Simulation summary

Task: estimate the DFT-r2SCAN result for Ca2PN3 in No. 64.
Answer: constant-volume heat capacity at 50 K 9.6 J/(mol K), constant-volume heat capacity at 100 K 38.4 J/(mol K), constant-volume heat capacity at 200 K 80.4 J/(mol K), constant-volume heat capacity at 298 K 104.4 J/(mol K), constant-volume heat capacity at 600 K 133.2 J/(mol K) and constant-volume heat capacity at 1000 K 143.4 J/(mol K)

Q: What does DFT-r2SCAN give for CuInSiS4 in No. 82?
A: The constant-volume heat capacity at 50 K is 42.7 J/(mol K), the constant-volume heat capacity at 100 K is 85.4 J/(mol K), the constant-volume heat capacity at 200 K is 133.0 J/(mol K), the constant-volume heat capacity at 298 K is 151.9 J/(mol K), the constant-volume heat capacity at 600 K is 168.0 J/(mol K) and the constant-volume heat capacity at 1000 K is 172.2 J/(mol K).

Q: What does DFT-r2SCAN give for Sr2AgPtO6 in P21/c?
A: The constant-volume heat capacity at 50 K is 47 J/(mol K), the constant-volume heat capacity at 100 K is 107 J/(mol K), the constant-volume heat capacity at 200 K is 178 J/(mol K), the constant-volume heat capacity at 298 K is 210 J/(mol K), the constant-volume heat capacity at 600 K is 238 J/(mol K) and the constant-volume heat capacity at 1000 K is 245 J/(mol K).

Task: estimate the r2SCAN+U result for triplite manganese(II) phosphate fluoride (Mn2(PO4)F).
Answer: constant-volume heat capacity at 50 K 25.6 J/(mol K), constant-volume heat capacity at 100 K 68.0 J/(mol K), constant-volume heat capacity at 200 K 117.6 J/(mol K), constant-volume heat capacity at 298 K 144.0 J/(mol K), constant-volume heat capacity at 600 K 178.4 J/(mol K) and constant-volume heat capacity at 1000 K 191.2 J/(mol K)

Q: What does r2SCAN+rVV10 give for MgCdSe2 in Pc?
A: The constant-volume heat capacity at 50 K is 37.6 J/(mol K), the constant-volume heat capacity at 100 K is 66.8 J/(mol K), the constant-volume heat capacity at 200 K is 88.4 J/(mol K), the constant-volume heat capacity at 298 K is 94.0 J/(mol K), the constant-volume heat capacity at 600 K is 98.4 J/(mol K) and the constant-volume heat capacity at 1000 K is 99.2 J/(mol K).

Q: What does r2SCAN+rVV10 give for C6H8CdCl2N2 in No. 11?
A: The constant-volume heat capacity at 50 K is 55 J/(mol K), the constant-volume heat capacity at 100 K is 101 J/(mol K), the constant-volume heat capacity at 200 K is 158 J/(mol K), the constant-volume heat capacity at 298 K is 203 J/(mol K), the constant-volume heat capacity at 600 K is 308 J/(mol K) and the constant-volume heat capacity at 1000 K is 374 J/(mol K).

Task: estimate the DFT-r2SCAN result for ordered MgSe0.5S0.5 in No. 156.
Answer: constant-volume heat capacity at 50 K 11.0 J/(mol K), constant-volume heat capacity at 100 K 24.8 J/(mol K), constant-volume heat capacity at 200 K 39.8 J/(mol K), constant-volume heat capacity at 298 K 44.8 J/(mol K), constant-volume heat capacity at 600 K 48.6 J/(mol K) and constant-volume heat capacity at 1000 K 49.4 J/(mol K)

Task: estimate the r2SCAN+rVV10 result for Ba2MgS3 in No. 62.
Answer: constant-volume heat capacity at 50 K 45.0 J/(mol K), constant-volume heat capacity at 100 K 91.8 J/(mol K), constant-volume heat capacity at 200 K 128.4 J/(mol K), constant-volume heat capacity at 298 K 139.2 J/(mol K), constant-volume heat capacity at 600 K 147.0 J/(mol K) and constant-volume heat capacity at 1000 K 148.8 J/(mol K)

Task: estimate the DFT-r2SCAN result for USi3 in Pm-3m.
Answer: constant-volume heat capacity at 50 K 18.8 J/(mol K), constant-volume heat capacity at 100 K 49.2 J/(mol K), constant-volume heat capacity at 200 K 80.0 J/(mol K), constant-volume heat capacity at 298 K 90.0 J/(mol K), constant-volume heat capacity at 600 K 97.2 J/(mol K) and constant-volume heat capacity at 1000 K 98.8 J/(mol K)
When USi3 (Pm-3m) is measured, the heat capacity is 98.4 J/(mol K) (ceramic, 323 K, sintered, about 1 wt% W impurity).

Task: estimate the DFT-r2SCAN result for CsCl-type RhIn.
Answer: constant-volume heat capacity at 50 K 17.4 J/(mol K), constant-volume heat capacity at 100 K 36.2 J/(mol K), constant-volume heat capacity at 200 K 45.8 J/(mol K), constant-volume heat capacity at 298 K 48.0 J/(mol K), constant-volume heat capacity at 600 K 49.4 J/(mol K) and constant-volume heat capacity at 1000 K 49.8 J/(mol K)

Q: What does r2SCAN+rVV10 give for Sr4Bi2O in No. 107?
A: The constant-volume heat capacity at 50 K is 88.2 J/(mol K), the constant-volume heat capacity at 100 K is 135.1 J/(mol K), the constant-volume heat capacity at 200 K is 161.0 J/(mol K), the constant-volume heat capacity at 298 K is 168.0 J/(mol K), the constant-volume heat capacity at 600 K is 172.9 J/(mol K) and the constant-volume heat capacity at 1000 K is 174.3 J/(mol K).

Task: estimate the r2SCAN+rVV10 result for SrCuSbSe3 in No. 11.
Answer: constant-volume heat capacity at 50 K 70.8 J/(mol K), constant-volume heat capacity at 100 K 118.8 J/(mol K), constant-volume heat capacity at 200 K 141.0 J/(mol K), constant-volume heat capacity at 298 K 145.8 J/(mol K), constant-volume heat capacity at 600 K 148.8 J/(mol K) and constant-volume heat capacity at 1000 K 149.4 J/(mol K)

Task: estimate the r2SCAN+rVV10 result for δ-caesium lead triiodide (CsPbI3) in No. 62.
Answer: constant-volume heat capacity at 50 K 96.0 J/(mol K), constant-volume heat capacity at 100 K 116.0 J/(mol K), constant-volume heat capacity at 200 K 122.5 J/(mol K), constant-volume heat capacity at 298 K 123.5 J/(mol K), constant-volume heat capacity at 600 K 124.5 J/(mol K) and constant-volume heat capacity at 1000 K 124.5 J/(mol K)
When it is measured, the heat capacity is 128.6 J/(mol K) (delta (room-temperature polymorph), powder, 298.15 K, thermal relaxation calorimetry).

Task: estimate the r2SCAN+rVV10 result for CsTmCdTe3 in No. 63.
Answer: constant-volume heat capacity at 50 K 90.0 J/(mol K), constant-volume heat capacity at 100 K 128.4 J/(mol K), constant-volume heat capacity at 200 K 143.4 J/(mol K), constant-volume heat capacity at 298 K 147.0 J/(mol K), constant-volume heat capacity at 600 K 148.8 J/(mol K) and constant-volume heat capacity at 1000 K 149.4 J/(mol K)

Q: What does DFT-r2SCAN give for K2CdPb in Cmcm?
A: The constant-volume heat capacity at 50 K is 67.6 J/(mol K), the constant-volume heat capacity at 100 K is 89.2 J/(mol K), the constant-volume heat capacity at 200 K is 96.8 J/(mol K), the constant-volume heat capacity at 298 K is 98.4 J/(mol K), the constant-volume heat capacity at 600 K is 99.6 J/(mol K) and the constant-volume heat capacity at 1000 K is 99.6 J/(mol K).

Q: What does r2SCAN+rVV10 give for Cu2CdGeTe2Se2 in Fmm2?
A: The constant-volume heat capacity at 50 K is 82.4 J/(mol K), the constant-volume heat capacity at 100 K is 144.8 J/(mol K), the constant-volume heat capacity at 200 K is 182.4 J/(mol K), the constant-volume heat capacity at 298 K is 191.2 J/(mol K), the constant-volume heat capacity at 600 K is 197.6 J/(mol K) and the constant-volume heat capacity at 1000 K is 198.4 J/(mol K).

Task: estimate the r2SCAN+U result for MgNiF5 in No. 14.
Answer: constant-volume heat capacity at 50 K 19.6 J/(mol K), constant-volume heat capacity at 100 K 59.5 J/(mol K), constant-volume heat capacity at 200 K 114.8 J/(mol K), constant-volume heat capacity at 298 K 140.7 J/(mol K), constant-volume heat capacity at 600 K 164.5 J/(mol K) and constant-volume heat capacity at 1000 K 170.8 J/(mol K)

Task: estimate the DFT-r2SCAN result for LaAg2O4 in No. 15.
Answer: constant-volume heat capacity at 50 K 30.1 J/(mol K), constant-volume heat capacity at 100 K 70.7 J/(mol K), constant-volume heat capacity at 200 K 121.8 J/(mol K), constant-volume heat capacity at 298 K 145.6 J/(mol K), constant-volume heat capacity at 600 K 165.9 J/(mol K) and constant-volume heat capacity at 1000 K 171.5 J/(mol K)

Task: estimate the DFT-r2SCAN result for KYBeF6 in No. 11.
Answer: constant-volume heat capacity at 50 K 38.7 J/(mol K), constant-volume heat capacity at 100 K 92.7 J/(mol K), constant-volume heat capacity at 200 K 153.0 J/(mol K), constant-volume heat capacity at 298 K 180.9 J/(mol K), constant-volume heat capacity at 600 K 210.6 J/(mol K) and constant-volume heat capacity at 1000 K 218.7 J/(mol K)

Task: estimate the r2SCAN+rVV10 result for Fe(C3H6O)2(SCN)2 in No. 2.
Answer: constant-volume heat capacity at 50 K 84 J/(mol K), constant-volume heat capacity at 100 K 173 J/(mol K), constant-volume heat capacity at 200 K 259 J/(mol K), constant-volume heat capacity at 298 K 316 J/(mol K), constant-volume heat capacity at 600 K 440 J/(mol K) and constant-volume heat capacity at 1000 K 532 J/(mol K)

Task: estimate the DFT-r2SCAN result for orthorhombic scandium(III) molybdate (Sc2Mo3O12).
Answer: constant-volume heat capacity at 50 K 70 J/(mol K), constant-volume heat capacity at 100 K 155 J/(mol K), constant-volume heat capacity at 200 K 260 J/(mol K), constant-volume heat capacity at 298 K 314 J/(mol K), constant-volume heat capacity at 600 K 384 J/(mol K) and constant-volume heat capacity at 1000 K 408 J/(mol K)

Q: What does DFT-r2SCAN give for oP10-chromium tetraboride (CrB4)?
A: The constant-volume heat capacity at 50 K is 0.5 J/(mol K), the constant-volume heat capacity at 100 K is 8.5 J/(mol K), the constant-volume heat capacity at 200 K is 40.5 J/(mol K), the constant-volume heat capacity at 298 K is 68.5 J/(mol K), the constant-volume heat capacity at 600 K is 105.0 J/(mol K) and the constant-volume heat capacity at 1000 K is 117.0 J/(mol K).

Q: What does r2SCAN+rVV10 give for AuSbTe in No. 15?
A: The constant-volume heat capacity at 50 K is 39.3 J/(mol K), the constant-volume heat capacity at 100 K is 61.2 J/(mol K), the constant-volume heat capacity at 200 K is 70.8 J/(mol K), the constant-volume heat capacity at 298 K is 72.9 J/(mol K), the constant-volume heat capacity at 600 K is 74.4 J/(mol K) and the constant-volume heat capacity at 1000 K is 74.7 J/(mol K).

Task: estimate the DFT-r2SCAN result for BiGaSeO6 in No. 163.
Answer: constant-volume heat capacity at 50 K 29.7 J/(mol K), constant-volume heat capacity at 100 K 66.6 J/(mol K), constant-volume heat capacity at 200 K 128.7 J/(mol K), constant-volume heat capacity at 298 K 166.5 J/(mol K), constant-volume heat capacity at 600 K 206.1 J/(mol K) and constant-volume heat capacity at 1000 K 217.8 J/(mol K)